First-principles data

Experiment gives Cu (Fm-3m) a standard entropy of 33.2 J/(mol K) (298.15 K, evaluated compilation). Within PBEsol, hcp Cu (space group P63/mmc) is found to have a S at 298.15 K of 31.74 J/(mol K). monoclinic pentavanadium octasulfide (V₅S₈) (space group C2/m, No. 12) was studied in r2SCAN, where its Cv (T = 50 K) equals 36 J/(mol K), its Cv (T = 100 K) equals 131 J/(mol K), its Cv (T = 200 K) equals 246 J/(mol K), its Cv (T = 298 K) equals 285 J/(mol K), its Cv (T = 600 K) equals 313 J/(mol K) and its Cv (T = 1000 K) equals 320 J/(mol K). Within r2SCAN, AuPb₂ in which iron replaces 2 of 8 gold atoms (remark: it fails the test of stability) is found to have a (V_compound − V_elements)/V_elements of -2.29 %, a formation energy (E_form) of 0.0273 eV/atom and an energy relative to competing phases of 0.0895 eV/atom. Within r²SCAN+rVV10, a-Si₀.₅₁B₀.₂₅Zr₀.₂₄O₁.₂₇₂N₀.₄₀₂ (remark: a learned potential made the glass) is found to have a vibrational entropy at 300 K of 1.67 k_B per atom and a vibrational zero-point energy of 103 meV per atom. hexagonal Y₃AgSiS₇ (space group P6₃, No. 173) was studied in r2SCAN, where its Cv (T = 50 K) equals 67 J/(mol K), its Cv (T = 100 K) equals 157 J/(mol K), its Cv (T = 200 K) equals 239 J/(mol K), its Cv (T = 298 K) equals 268 J/(mol K), its Cv (T = 600 K) equals 290 J/(mol K) and its Cv (T = 1000 K) equals 296 J/(mol K). TiW3 (space group Fm-3m) was studied in PET-OMAD-S (machine-learned potential), where its min. optical phonon freq. at Γ (imag. as negative) equals 146.3 cm^-1, its mean coefficient of linear thermal expansion at T = 300 K equals 5.587 ppm/°C, its Grüneisen γ(300 K) equals 1.613, its C_P(T = 300 K) equals 94.44 J/(mol K) and its S at 298.15 K equals 129.40 J/(mol K). Within r2SCAN, trigonal Ti₃Mn₈Al (space group P3m1, No. 156) is found to have an atomisation energy per atom of 3.75 eV atom⁻¹, a total DOS at the Fermi energy of 0.59 per eV per atom, a bare linear specific-heat coefficient γ_b of 16.7 mJ/(mol K²) and a volumetric mass density of 6.04 g/cm³. In the lab, RuAl2 (orthorhombic TiSi2 type, Fddd) shows a heat capacity of 62.01 J/(mol K) (ceramic, 300 K, laser flash). RuAl2 (space group I4/mmm) was studied in PET-OMAD-S (machine-learned potential), where its mean coefficient of linear thermal expansion at T = 300 K equals 8.819 ppm/°C, its Grüneisen γ(300 K) equals 1.667, its C_P(T = 300 K) equals 65.88 J/(mol K) and its S at 298.15 K equals 67.65 J/(mol K). Within PBEsol+DMFT, orthorhombic MgTiAu₄ (space group Cmmm, No. 65) is found to have a Sommerfeld constant of 6.618 mJ/(mol K²). cubic strontium lutetium oxide (SrLu₂O₄) (space group Fd3̄m, No. 227) was studied in r2SCAN, where its vibrational entropy at 50 K equals 14.7 J/(mol K), its vibrational entropy at 100 K equals 47.6 J/(mol K), its vibrational entropy at 200 K equals 113.4 J/(mol K), its vibrational entropy at 298 K equals 166.6 J/(mol K), its vibrational entropy at 600 K equals 277.2 J/(mol K) and its vibrational entropy at 1000 K equals 363.3 J/(mol K). Sc2Pt3Cu4 (space group C2/m) was studied in r2SCAN, where its distance to the convex hull equals 95 meV per atom, its atomisation energy per atom equals 5.14 eV atom⁻¹, its total DOS at the Fermi energy equals 0.43 per eV per atom, its bare linear specific-heat coefficient γ_b equals 9.09 mJ/(mol K²), its volumetric mass density equals 11.78 g/cm³ and its heat of formation with spin-orbit effects included equals -0.604 eV atom⁻¹. Within r2SCAN, LaYSc (space group P4/nmm) is found to have a distance to the convex hull of 53 meV per atom, an atomisation energy per atom of 3.97 eV atom⁻¹, a total DOS at the Fermi energy of 1.35 per eV per atom, a bare linear specific-heat coefficient γ_b of 9.54 mJ/(mol K²) and a volumetric mass density of 4.67 g/cm³. triclinic BaCo(SO₄)₂ (space group P1̄, No. 2) was studied in r²SCAN+U, where its vibrational entropy at 50 K equals 26 J/(mol K), its vibrational entropy at 100 K equals 78 J/(mol K), its vibrational entropy at 200 K equals 168 J/(mol K), its vibrational entropy at 298 K equals 240 J/(mol K), its vibrational entropy at 600 K equals 401 J/(mol K) and its vibrational entropy at 1000 K equals 539 J/(mol K). Within r²SCAN+rVV10, a-Ge₂₆Sb₁₇Se₅₇ (remark: a learned potential made the glass) is found to have a vibrational entropy at 300 K of 5.06 k_B per atom and a vibrational zero-point energy of 25.0 meV per atom. cubic Ga₄SbSi₃P₃N₁₂ (space group P4̄3n, No. 218) was studied in first-order quasi-harmonic phonons in HSE06 (with r²SCAN's k-mesh correction), where its HSE06 direction-averaged linear CTE at 300 K equals 2.0 ppm/°C, its mean linear thermal expansion coefficient from 300 to 1000 K calculated with HSE06 equals 3.3 ppm/°C, its Grüneisen γ (300 K, HSE06) equals 0.54, its (∂P/∂T)_V at 300 K (HSE06) equals 1.05 MPa/K, its HSE06 bulk modulus (Reuss average) at 300 K equals 173.8 GPa and its specific heat at constant pressure at 300 K calculated with HSE06 equals 345 J/(mol K). orthorhombic UCr₆P₄ (space group Pmmn, No. 59) was studied in r2SCAN, where its distance to the convex hull equals 23 meV per atom, its atomisation energy per atom equals 4.18 eV atom⁻¹, its total DOS at the Fermi energy equals 0.48 per eV per atom, its bare linear specific-heat coefficient γ_b equals 12.5 mJ/(mol K²), its volumetric mass density equals 7.22 g/cm³ and its heat of formation with spin-orbit effects included equals -0.555 eV atom⁻¹. Within r2SCAN, tetragonal ordered RuGa₀.₅Al₀.₅ (space group P4/mmm, No. 123) is found to have a distance to the convex hull of 0.0 meV per atom, an atomisation energy per atom of 5.28 eV atom⁻¹, a total DOS at the Fermi energy of 0.84 per eV per atom, a bare linear specific-heat coefficient γ_b of 3.94 mJ/(mol K²) and a volumetric mass density of 9.29 g/cm³. monoclinic La₅B₂O₂N₄ (space group C2/m, No. 12) was studied in r2SCAN, where its distance to the convex hull equals 0.0 meV per atom, its atomisation energy per atom equals 6.39 eV atom⁻¹, its total DOS at the Fermi energy equals 0.22 per eV per atom, its bare linear specific-heat coefficient γ_b equals 6.9 mJ/(mol K²) and its volumetric mass density equals 6.75 g/cm³. Within r2SCAN, tetragonal Ho₅Tl₃ (space group I4/mcm, No. 140) (remark: 4f levels left out) is found to have a distance to the convex hull of 29 meV per atom, a total DOS at the Fermi energy of 0.48 per eV per atom, a bare linear specific-heat coefficient γ_b of 9.12 mJ/(mol K²), a volumetric mass density of 10.58 g/cm³ and a heat of formation with spin-orbit effects included of -0.461 eV atom⁻¹. tetragonal SrMgPtGe₂ (space group I4̄m2, No. 119) was studied in r2SCAN, where its distance to the convex hull equals 42 meV per atom, its atomisation energy per atom equals 4.09 eV atom⁻¹, its total DOS at the Fermi energy equals 0.29 per eV per atom, its bare linear specific-heat coefficient γ_b equals 3.40 mJ/(mol K²), its volumetric mass density equals 7.33 g/cm³ and its heat of formation with spin-orbit effects included equals -0.690 eV atom⁻¹. CaPbTi2O6 (space group Amm2) was studied in r2SCAN, where its min. optical phonon freq. at Γ (imag. as negative) equals 79.71 cm^-1, its C_P(T = 300 K) equals 196.1 J/(mol K) and its S at 298.15 K equals 210.3 J/(mol K). Within PBEsol, hexagonal LuCuO₂ (space group P6₃/mmc, No. 194) is found to have a C_P(T = 300 K) of 81.52 J/(mol K), a S at 298.15 K of 107.36 J/(mol K), a static refractive index n(0) averaged over directions of 2.281 and a birefringence Δn (n_e − n_o) of -0.153. Within r2SCAN, tetragonal LaNi₂Ga₂ (space group I4/mmm, No. 139) is found to have a distance to the convex hull of 27 meV per atom, an atomisation energy per atom of 4.33 eV atom⁻¹, a total DOS at the Fermi energy of 0.88 per eV per atom, a bare linear specific-heat coefficient γ_b of 10.30 mJ/(mol K²) and a volumetric mass density of 7.45 g/cm³. tetragonal RuBi₄I₂ (space group I4/m, No. 87) was studied in r²SCAN+rVV10, where its Cv (T = 50 K) equals 107.1 J/(mol K), its Cv (T = 100 K) equals 147.7 J/(mol K), its Cv (T = 200 K) equals 166.6 J/(mol K), its Cv (T = 298 K) equals 170.8 J/(mol K), its Cv (T = 600 K) equals 173.6 J/(mol K) and its Cv (T = 1000 K) equals 174.3 J/(mol K). orthorhombic ordered Rb₀.₅Na₀.₅NH₂ (space group Pnma, No. 62) was studied in r²SCAN+rVV10, where its Cv (T = 50 K) equals 16.4 J/(mol K), its Cv (T = 100 K) equals 33.6 J/(mol K), its Cv (T = 200 K) equals 52.8 J/(mol K), its Cv (T = 298 K) equals 62.4 J/(mol K), its Cv (T = 600 K) equals 74.0 J/(mol K) and its Cv (T = 1000 K) equals 82.0 J/(mol K). V3Te4Se2 (space group P3m1) was studied in r²SCAN+rVV10, where its distance to the convex hull equals 163 meV per atom, its atomisation energy per atom equals 3.88 eV atom⁻¹, its total DOS at the Fermi energy equals 0.17 per eV per atom, its bare linear specific-heat coefficient γ_b equals 3.69 mJ/(mol K²), its volumetric mass density equals 6.10 g/cm³ and its heat of formation with spin-orbit effects included equals -0.517 eV atom⁻¹. orthorhombic CaAg₆Al₆ (space group Immm, No. 71) was studied in r2SCAN, where its distance to the convex hull equals 12 meV per atom, its atomisation energy per atom equals 3.30 eV atom⁻¹, its total DOS at the Fermi energy equals 0.23 per eV per atom, its bare linear specific-heat coefficient γ_b equals 7.0 mJ/(mol K²) and its volumetric mass density equals 6.18 g/cm³. Within PET-MAD, harmonic, on a structure that the potential relaxed and DFT didn't, orthorhombic Nb₅CuB₃ (space group Cmcm, No. 63) is found to have a MLIP ratio of the top to the bottom of the first phonon gap (1 if gapless) of 1.55, a zero-point energy from a machine-learned potential of 56.7 meV per atom and a MLIP vibrational entropy S_vib at 298 K of 194.4 J/(mol K). Within r2SCAN, MgHf2MnIr2Al2 (space group P-4m2) is found to have a distance to the convex hull of 60 meV per atom, an atomisation energy per atom of 5.59 eV atom⁻¹, a total DOS at the Fermi energy of 0.17 per eV per atom, a bare linear specific-heat coefficient γ_b of 3.20 mJ/(mol K²), a volumetric mass density of 11.29 g/cm³ and a heat of formation with spin-orbit effects included of -0.708 eV atom⁻¹. Within r2SCAN, quaternary Heusler MnFeCoGe is found to have a distance to the convex hull of 129 meV per atom, an atomisation energy per atom of 4.20 eV atom⁻¹, a total DOS at the Fermi energy of 0.48 per eV per atom, a bare linear specific-heat coefficient γ_b of 4.52 mJ/(mol K²) and a volumetric mass density of 8.82 g/cm³. hexagonal Sr₃Ga₂Al₄ (space group P6̄m2, No. 187) was studied in r2SCAN, where its distance to the convex hull equals 20 meV per atom, its atomisation energy per atom equals 3.21 eV atom⁻¹, its total DOS at the Fermi energy equals 0.35 per eV per atom, its bare linear specific-heat coefficient γ_b equals 7.38 mJ/(mol K²) and its volumetric mass density equals 3.45 g/cm³. monoclinic PaTcIn (space group C2/m, No. 12) was studied in r2SCAN, where its distance to the convex hull equals 0.0 meV per atom, its atomisation energy per atom equals 5.39 eV atom⁻¹, its total DOS at the Fermi energy equals 0.57 per eV per atom, its bare linear specific-heat coefficient γ_b equals 4.02 mJ/(mol K²), its volumetric mass density equals 11.12 g/cm³ and its heat of formation with spin-orbit effects included equals -0.371 eV atom⁻¹.